Simulation summary

Within r²SCAN+U, antifluorite FeLi$_{5}$O$_{4}$ is found to have an n-type DOS effective mass of 40 m_e, an effective density of states at the conduction band edge at 300 K of 6.3e+21 per cm³, an E(next same-spin CB) − E(lowest CB) of 0.00 eV, an effective mass of holes of 6.8 m_e, a density of states effective mass of holes of 6.2 m_e and an effective DOS N$_{v}$ (T = 300 K) of 3.8e+20 per cm³.

The (10$\bar{1}$0) surface plane of hexagonal InMnO$_{3}$ in P6$_{3}$cm, No. 185 (top layer O, then MnInO, O and InMnO3) was studied in r²SCAN+U, where its tensile surface stress τ averaged over in-plane directions equals 0.8 N/m.

amorphous B52C48 at 2.981 g/cm³ was studied in r²SCAN+rVV10 (remark: a learned potential made the glass), where its tensile modulus equals 529.598 GPa, its average CN equals 4.650, its average bond length equals 1.634 Å, its energy of formation equals 0.451 eV atom⁻¹ and its p equals 24.699 GPa.

Within r²SCAN+rVV10 shifted to the HSE06 gap, LiTlSnTe2 in C2/m is found to have a refractive index at 3° from [001] at a wavelength of 589 nm of 3.69, a refractive index at 589 nm for light polarized along b of 4.37 and a n(589 nm) nearly ⊥ bc of 4.67.

Within DFT-PBEsol, rhombohedral Ge$_{5}$SSe$_{3}$Te in R3m, No. 160 is found to have a lowest zone-center optical phonon frequency (negative if imaginary) of 44.48 cm⁻¹, a mean κ$_{lat}$ (T = 300 K) of 1.506 W/m-K, a κ$_{lat}$ ⊥ c at 300 K of 1.741 W/m-K, a c-axis lattice thermal conductivity at 300 K of 1.036 W/m-K and an isotopically pure lattice thermal conductivity κ$_{pure}$ at 300 K, averaged over x, y and z of 1.518 W/m-K.

Within DFT (r2SCAN), monoclinic NbHf$_{5}$N$_{6}$ in C2/m, No. 12 is found to have a color coordinate L* of 93, a CIE 1976 a* coordinate of -1, a colour coordinate b* of 5 and a chroma (C*$_{ab}$) of 6.

orthorhombic SnCu$_{2}$S$_{3}$ in Imm2, No. 44 was studied in DFT (r2SCAN), where its lowest zone-center optical phonon frequency (negative if imaginary) equals 65.18 cm⁻¹.

triclinic FeOF$_{3}$ in P$\bar{1}$, No. 2 was studied in hybrid DFT (HSE06), where its max abs(m) in Fe atomic spheres equals 4.11 Bohr magnetons, its max abs(m) in O atomic spheres equals 0.56 Bohr magnetons and its max abs(m) in F atomic spheres equals 0.17 Bohr magnetons.

Within DFT (r2SCAN), orthorhombic PdBaS$_{2}$ in Cmcm, No. 63 (-2% biaxial strain in the (001) plane) (remark: doubtful) is found to have a hole effective mass (harmonic mean over directions) of 1.234 m_e.

Within hybrid DFT (HSE06), an oxygen interstitial (O$_{i}$) in tetragonal scheelite NbLuO$_{4}$ is found to have a (+2/0) CTL above the VBM of 0.93 eV, a (+2/0) CTL below the CBM of 4.42 eV, a (0/-2) CTL above the VBM of 2.65 eV and a (0/-2) CTL below the CBM of 2.70 eV.

Within DFT (r2SCAN), tetragonal Pt$_{14}$TiMg in P4/mmm, No. 123 is found to have an absorption cross section per unit volume of a small sphere in water from 400 to 700 nm of 11 μm²/μm³ and an absorption cross section per unit volume of a small sphere in water from 700 to 1350 nm of 2.8 μm²/μm³.

Within DFT (r2SCAN), orthorhombic Ga$_{4}$CuCa in Cmcm, No. 63 is found to have an interband contribution to ε$_{2}$ at 3 eV of 13 and an interband contribution to ε$_{2}$ at 5 eV of 5.0.

Within DFT-PBEsol, cubic AlLaSe$_{3}$ in Pm$\bar{3}$m, No. 221 is found to have a bulk modulus of 74 GPa.

Within DFT (r2SCAN), Ag2IrO4 in C2/m is found to have an elastic constant C$_{46}$ of -5.7 GPa.

hexagonal Ga$_{3}$Pt$_{2}$PdMg$_{3}$ in P$\bar{6}$2m, No. 189 was studied in DFT (r2SCAN), where its optical dielectric constant (real part, 633 nm) equals -17 and its optical dielectric constant (imaginary part, 633 nm) equals 20.

Valence-band holes in tetragonal BeZn$_{3}$Se$_{4}$ in I$\bar{4}$2m, No. 121 was studied in HSE06 + SOC, where its maximum power factor divided by relaxation time at 600 K with a Seebeck coefficient magnitude of at least 100 μV/K equals 24 ×10¹⁰ W/(m K² s).

Within DFT (r2SCAN), orthorhombic GaF$_{3}$ in Cmcm, No. 63 is found to have a modulus of elasticity in shear of 48.1 GPa, a tensile modulus of 108 GPa, a ν of 0.12, a theoretical density of 3.90 g/cm^3, a B of 46.6 GPa and an elastic anisotropy index Aᵁ of 1.2. In the lab, GaF3 (R-3c) shows a bulk modulus of 28 GPa (powder, angle-dispersive X-ray diffraction up to 10 GPa). In the lab, GaF3 (trigonal, R-3c) shows a density of 4.47 g/cm³ (heated in F2 at 630 C).

Sr2CuO4 in I4/mmm was studied in r²SCAN+rVV10, where its modulus of elasticity in shear equals 69 GPa and its tensile modulus equals 176 GPa.

Within DFT (r2SCAN), orthorhombic FeMoZr in Amm2, No. 38 is found to have a Zr 4d orbital occupancy per atom of 3.1, a centre of gravity of the occupied Zr 4d states with respect to the Fermi energy of -1.85 eV, a Mo 4d orbital occupancy per atom of 5.4, a centre of gravity of the occupied Mo 4d states with respect to the Fermi energy of -2.30 eV, a Fe 3d orbital occupancy per atom of 6.6 and a centre of gravity of the occupied Fe 3d states with respect to the Fermi energy of -2.68 eV.

orthorhombic W$_{2}$VNb in Immm, No. 71 was studied in DFT (r2SCAN), where its ħω_p (intraband, unscreened) equals 7.14 eV, its lowest bare plasma energy over all polarisations equals 6.68 eV, its lowest-energy plasmon equals 15.27 eV, its plasmonic quality factor −ε$_{1}$/ε$_{2}$ at 633 nm equals 0.16, its α$_{s}$ (opaque sample) equals 34 % and its visible light transmittance of a 10 nm film equals 19 %.

Within DFT (r2SCAN), orthorhombic KAs in P2$_{1}$2$_{1}$2$_{1}$, No. 19 is found to have a n$_{a}$ of 3.021, a n$_{b}$ of 2.293 and a refractive index for polarisation parallel to the c-axis of 2.277.

Within DFT (r2SCAN), zinc-blende AlAs in F-43m is found to have an average static dielectric constant of 10.2, an average polar optical phonon (POP) energy of 50 meV and an average phonon energy of 30 meV. In experiments on AlAs (F-43m), the static permittivity is 10.1 (zincblende, 300 K).

Within r²SCAN+rVV10, orthorhombic InAsSe$_{3}$ in Pmn2$_{1}$, No. 31 is found to have a volume per atom of 27.2 A^3/atom.

Within r²SCAN+rVV10, orthorhombic PtMgSe$_{2}$ in Immm, No. 71 is found to have a Fermi-level density of states g(E$_{F}$) in the presence of SOC of 0.07 per eV per atom.

Within DFT (r2SCAN), triclinic NaZn$_{2}$HP$_{2}$O$_{8}$ in P$\bar{1}$, No. 2 is found to have an elastic constant C$_{44}$ of 23.5 GPa, an elastic constant C$_{55}$ of 23.5 GPa, an elastic constant C$_{66}$ of 18.8 GPa, an elastic constant C$_{14}$ of 4.8 GPa, an elastic constant C$_{15}$ of -1.7 GPa and an elastic constant C$_{16}$ of 1.5 GPa.

Within DFT (r2SCAN), monoclinic LaAgC$_{2}$O$_{6}$ in C2/c, No. 15 (remark: elastically unstable) is found to have an elastic constant C$_{46}$ of 6.6 GPa.

Pb4La2O7 in P-1 was studied in r²SCAN+rVV10, where its K/G equals 1.93, its longitudinal wave speed c$_{L}$ equals 2.65 km s⁻¹, its sound velocity v$_{T}$ (shear mode) equals 1.47 km s⁻¹, its mean sound speed equals 1.63 km s⁻¹, its T$_{Debye}$ equals 181 K and its minimum lattice thermal conductivity κ$_{min}$ equals 0.43 W/m-K.

Within DFT (r2SCAN), tetragonal Co$_{2}$W$_{4}$Nb$_{5}$Ta in I4mm, No. 107 (remark: doubtful: a missing or small moment may come from starting with too little spin, or none) is found to have a formation enthalpy of 0.01 eV atom⁻¹.

orthorhombic Sr$_{4}$V$_{2}$O$_{21}$Se$_{6}$ in Fdd2, No. 43 was studied in HSE06+D3, where its formation enthalpy equals -1.85 eV atom⁻¹.

Ba2NiFe10Sn2O22 in P-3m1 was studied in r²SCAN+U shifted to the HSE06 gap, where its calculated absorption onset energy minus bandgap equals 0.58 eV, its direct absorption edge (α = 10 μm⁻¹) equals 3.67 eV, its 589 nm absorption coefficient due to k-conserving transitions equals 0.00 per μm and its ideal solar cell efficiency η (thickness L = 0.5 μm, direct absorption) equals 3.4 %.

monoclinic Er$_{2}$DyCs$_{3}$Se$_{6}$ in C2/m, No. 12 was studied in r²SCAN+rVV10, where its electron effective mass along b equals 0.42 m_e, its electron effective mass along [100] equals 0.42 m_e and its out-of-plane (⊥ ab) electron effective mass m* equals 0.55 m_e.

rhombohedral ZnGeO$_{3}$ (0001) covered by rhombohedral Bi$_{2}$Te$_{3}$ (0001) was studied in r²SCAN+rVV10, where its work of separation (WoS) equals 0.432 J m-2, its minimum interfacial distance equals 2.95 Å and its interfacial dipole energy equals -0.534 eV.